formula; space group; case; method; result; measured
stishovite (silica); P4_2/mnm, tetragonal; -; DFT (PBEsol); "lowest optical phonon frequency at Γ (imaginary shown as negative) 216.7 1/cm; Tr(κL)/3 at 300 K 82.85 W m⁻¹ K⁻¹; κ_lat ⊥ c at 300 K 64.80 W m⁻¹ K⁻¹; lattice thermal conductivity in the c direction at 300 K 119.0 W m⁻¹ K⁻¹; lattice thermal conductivity (κxx + κyy + κzz)/3 at 300 K with one isotope per element 84.71 W m⁻¹ K⁻¹"; thermal conductivity = 80 W/(m K) (single crystal, 295 K, time-domain thermoreflectance)
cubic perovskite CsHgF3; Pm-3m; at 2.5 GPa; DFT (PBEsol); lowest optical phonon frequency at Γ (imaginary shown as negative) 60.34 1/cm; -
W2IrCu; Pmm2, orthorhombic; -; DFT (PBEsol); lowest optical phonon frequency at Γ (imaginary shown as negative) 85.63 1/cm; -
NbRuRhAl; P4mm, tetragonal; -; DFT (PBEsol); lowest optical phonon frequency at Γ (imaginary shown as negative) 134.3 1/cm; -
vacancy-ordered double perovskite cesium tellurium chloride; -; -; DFT (PBEsol); lowest optical phonon frequency at Γ (imaginary shown as negative) 43.91 1/cm; -
Mo3Al; Immm, orthorhombic; -; PET-OMat-S (machine-learned potential); lowest optical phonon frequency at Γ (imaginary shown as negative) 150.4 1/cm; -
NbMoCN; P3m1; -; DFT (PBEsol); "lowest optical phonon frequency at Γ (imaginary shown as negative) 216.7 1/cm; phonon resistivity ρph perpendicular to c at T = 300 K 17.94 uOhm cm; phonon-induced electrical resistivity in the c direction at 300 K 24.87 uOhm cm; total EPC strength λ 0.144; electron mean free path (EMFP) at 300 K 15.84 nm"; -
alpha-diplatinum silicide; -; +3% biaxial strain in the (001) plane, other dimensions held; PET-MAD-S 1.6 (machine-learned potential); lowest optical phonon frequency at Γ (imaginary shown as negative) 126.2 1/cm; -